DFT results

compound, space group, lab value, method, mean linear thermal expansion coefficient at 300 K from r2SCAN [×10⁻⁶ K⁻¹], average linear thermal expansion coefficient from 300 to 1000 K calculated with r2SCAN [×10⁻⁶ K⁻¹], mode-averaged Grüneisen parameter at 300 K calculated with the r²SCAN functional, thermal pressure coefficient αK_T at 300 K calculated with r²SCAN [MPa/K]
AlSbO4, Cmmm, -, "r2SCAN, quasi-harmonic to first order", 4.5, 6.2, 1.05, 2.88
BeWN2, R3m, -, "r2SCAN, quasi-harmonic to first order", 4.9, 6.6, 1.48, 4.35
NiGaSn, R-3m, -, "r2SCAN, quasi-harmonic to first order", 15.3, 16.0, 2.04, 4.68
HfTaC2, R-3m, "HfTaC2 (alloy, Fm-3m): linear thermal expansion coefficient 7.41 10⁻⁶/K (95.7% dense, 298 to 2273 K)", "r2SCAN, quasi-harmonic to first order", 5.6, 6.7, 1.82, 4.84
MgVO3, Cmcm, -, "r2SCAN, quasi-harmonic to first order", 1.4, 3.1, 0.23, 0.49
Mg2ZnSeS2, Cmc21, -, "r2SCAN, quasi-harmonic to first order", 6.1, 7.0, 0.68, 1.11
PtGeS, Pca21, -, "r2SCAN, quasi-harmonic to first order", 7.3, 7.9, 1.45, 3.15
VCo2Ni, R-3m, -, "r2SCAN, quasi-harmonic to first order", 10.8, 11.8, 1.86, 6.49
Y2B5, P21/c, -, "r2SCAN, quasi-harmonic to first order", 5.7, 7.6, 1.02, 2.16